Computed values

* orthorhombic NiRh₂ (Immm, No. 71): r²SCAN E_form 0.1 eV atom⁻¹
* hexagonal CoAl₃ (P6₃/mmc, No. 194): GGA-PBEsol E_form -0.4 eV atom⁻¹; vs observed: CoAl3 (phase not stated): formation enthalpy -36.4 kcal/mol, or -0.395 eV/atom (298 K)
* Ga3AlO6 (Cm): r²SCAN E_form -2.4 eV atom⁻¹
* B33 ZrAl: r²SCAN E_form -0.5 eV atom⁻¹; vs observed: formation enthalpy -85 kJ/mol
* rhombohedral LiSiB₆ (R3̄m, No. 166): r²SCAN E_form -0.1 eV atom⁻¹
* rhombohedral CdZn₅S₆ (R3, No. 146): GGA-PBEsol E_form -0.8 eV atom⁻¹
* triclinic C₁₃H₂₀Br₂O₅ (P1, No. 1): r2SCAN+rVV10 E_form -0.3 eV atom⁻¹
* NaYCl2Br2 (R3m): r²SCAN E_form -2.2 eV atom⁻¹
* trigonal In₅AlSb₆ (P3m1, No. 156): r2SCAN+SOC E_form -0.2 eV atom⁻¹
* rhombohedral dibismuth tritelluride (R3̄m, No. 166): vdW-DF-cx E_form -0.2 eV atom⁻¹; vs observed: Bi2Te3 (rhombohedral, R-3m): formation enthalpy -18.7 kcal/mol (298 K)
* tetragonal VMn₇C (P4/mmm, No. 123): r²SCAN E_form -0.1 eV atom⁻¹
* orthorhombic Pb₃ZnSe₄ (Amm2, No. 38): r²SCAN E_form -0.6 eV atom⁻¹
* orthorhombic VMo (Imma, No. 74): optPBE-vdW (remark: doubtful: it includes the strain energy of another functional's geometry) E_form -0.1 eV atom⁻¹
* vulcanite CuTe (Pmmn): HSEsol E_form -0.1 eV atom⁻¹; vs observed: formation enthalpy -23.5 kJ/mol (at 298 K, from the electromotive force of cells)
* InGa2P3 (Cmc21): PET-OMAD-S (machine-learned potential) E_form -0.3 eV atom⁻¹
* SrCa2Au (P4mm): GGA-PBEsol E_form -0.4 eV atom⁻¹
* hexagonal BaSr₂In₆O₁₂ (P6̄, No. 174): r²SCAN E_form -2.2 eV atom⁻¹
* Ni2ZrAl (Fm-3m): HSEsol E_form -0.7 eV atom⁻¹
* orthorhombic Hf₂ZrTl₆Ga₃ (Fmmm, No. 69): PET-MAD-S 1.6 (machine-learned potential) E_form 0.0 eV atom⁻¹
* triclinic Li₈Ti₄O₁₁ (P1, No. 1): r2SCAN+U E_form -2.7 eV atom⁻¹
* SrZr2O5 (Fddd): r²SCAN E_form -3.6 eV atom⁻¹
* monoclinic ordered KLiCdSe₁.₅S₀.₅ (C2, No. 5): DFT-LDA (remark: doubtful: it includes the strain energy of another functional's geometry) E_form -1.1 eV atom⁻¹
* tetragonal FeIrSi₂ (P4/mmm, No. 123): MACE-MPA-0 (machine-learned potential) (remark: doubtful: it relaxed to a cell whose proportions differ from the given one's by over 8%) E_form -0.4 eV atom⁻¹
* Pd2HfGa (Fm-3m): r2SCANh E_form -0.8 eV atom⁻¹